{"compound": "rhombohedral LaAlO3", "space_group": "R-3c", "system": "at 12 GPa", "method": "SCAN", "volume [Å³ per atom]": 10.3, "experimental value": "LaAlO3 (R-3c) at ambient pressure: volume 11.05 Å³/atom (diffraction)"}
{"compound": "Cd3In", "space_group": "Pm-3m, No. 221", "method": "r2SCAN meta-GGA", "density [g/cm³]": 8.25, "cohesive energy [eV/atom]": 1.37, "states at Fermi level [per eV per atom]": 0.31}
{"compound": "NiO/MgO/MgO/Au(100) at −0.5% strain", "method": "PBE", "work function [eV]": 4.59, "ordering energy [meV]": 126, "film's stress [N/m]": -0.180, "work of separation [J/m²]": 0.476}
{"compound": "molybdenum diphosphide", "space_group": "Cmc21, No. 36", "method": "r²SCAN+rVV10", "net magnetic moment [μB per atom]": 0.00}